Crystal, Symmetry, System, Method, Result, lab value
CuNb2S5O, "P1, #1", -, PBEsol+DMFT, electronic heat capacity coefficient γ 5.940 mJ/(mol K²), -
FeHC5O4, "C2/m, #12", -, DFT (r2SCAN), energy above hull 166 meV/atom; cohesive energy 5.86 eV/atom; states at Fermi level 0.05 per eV per atom; unenhanced Sommerfeld coefficient 1.3 mJ/(mol K²); density 2.70 g/cm³, -
Li2Ni2Ga3, "R-3m, #166", -, "r2SCAN, harmonic", ratio of the lowest phonon gap's upper edge to its lower (1 if there is no gap) by r2SCAN 1.04; zero-point energy by r2SCAN 40.5 meV per atom; vibrational entropy at 298 K by r2SCAN 199.5 J/(mol K), -
zircon TbVO4, -, -, DFT (r2SCAN), isochoric heat capacity (50 K) 18.6 J/(mol K); isochoric heat capacity (100 K) 51.6 J/(mol K); isochoric heat capacity (200 K) 90.6 J/(mol K); isochoric heat capacity (298 K) 111.0 J/(mol K); isochoric heat capacity (600 K) 136.2 J/(mol K); isochoric heat capacity (1000 K) 144.0 J/(mol K), -
FeAuBi4, "P2/m, #10", on the lattice of FeAuSb4, PBEsol+DMFT, electronic heat capacity coefficient γ 8.790 mJ/(mol K²), -
LaMgNi4, "F-43m, #216", -, "PBEsol+DMFT at 600 K with a fixed double counting, paramagnetic", "paramagnet's gap by DMFT 0.0 eV; mass enhancement by DMFT 1.53; electronic heat capacity coefficient γ by DMFT, per formula unit 17.3 mJ/(mol K²); largest instantaneous local moment along one axis by DMFT 1.00 μB; paramagnet's largest lasting local moment along one axis by DMFT 0.12 μB", "band gap 0 eV (a metal, no gap), Sommerfeld coefficient 19.02 mJ/(mol K²) (with a slight excess of Mg, by thermal relaxation calorimetry, on a single crystal)"
MgSn2O3, "Pnma, #62", -, DFT (r2SCAN), vibrational entropy (50 K) 13.8 J/(mol K); vibrational entropy (100 K) 42.0 J/(mol K); vibrational entropy (200 K) 97.2 J/(mol K); vibrational entropy (298 K) 142.2 J/(mol K); vibrational entropy (600 K) 236.4 J/(mol K); vibrational entropy (1000 K) 310.2 J/(mol K), -
KAl(CO3)(OH)2, "Cmcm, #63", -, DFT (r2SCAN), vibrational entropy (50 K) 11 J/(mol K); vibrational entropy (100 K) 39 J/(mol K); vibrational entropy (200 K) 95 J/(mol K); vibrational entropy (298 K) 144 J/(mol K); vibrational entropy (600 K) 263 J/(mol K); vibrational entropy (1000 K) 369 J/(mol K), -